DFT results

Formula & Space group & expt. & Method & Remark & net magnetization [μ_B/atom] \\
\hline
V3O7 & Pmmn & - & r2SCAN+U+rVV10 & - & 0.10 \\
Mo3SeCl7 & P3m1 & - & r2SCAN+U+rVV10 & - & 0.00 \\
tetragonal intermetallic Ni₅Pt₄ & I4/mmm, tetragonal & - & r2SCAN meta-GGA & - & 0.65 \\
AgAlSeS & Cc & - & r2SCAN meta-GGA & - & 0.00 \\
monoclinic KCoB₄O₆F₃ & P2₁/c, monoclinic & - & r2SCAN+U & - & 0.20 \\
tetragonal ordered TiTa₀.₅Nb₂.₅ & I4/mmm, tetragonal & - & r2SCAN meta-GGA & - & 0.00 \\
trigonal K₃Ti₈O₈N₄ & P3̄m1, trigonal & - & r2SCAN meta-GGA & - & 0.00 \\
tetragonal Na₄MoO₄Te & P4̄2m, tetragonal & - & r2SCAN+rVV10 & - & 0.00 \\
Ni3Rh & Pm-3m & - & r2SCAN meta-GGA & - & 0.88 \\
spinel ZnGa₂O₄ & - & - & r2SCAN+rVV10 & - & 0.00 \\
monoclinic Li₂CuO₂ (lithium copper oxide) & C2/m, monoclinic & Li2CuO2 (Immm): saturation moment per atom = 0.198 μB (single crystal, in a saturating field, 1.45 K, pulsed-field magnetization to 60 T) & HSE06 hybrid DFT & the magnetic order is undecided & 0.00 \\
V4PdPt5 & P4/mmm & - & r2SCAN meta-GGA & - & 0.00 \\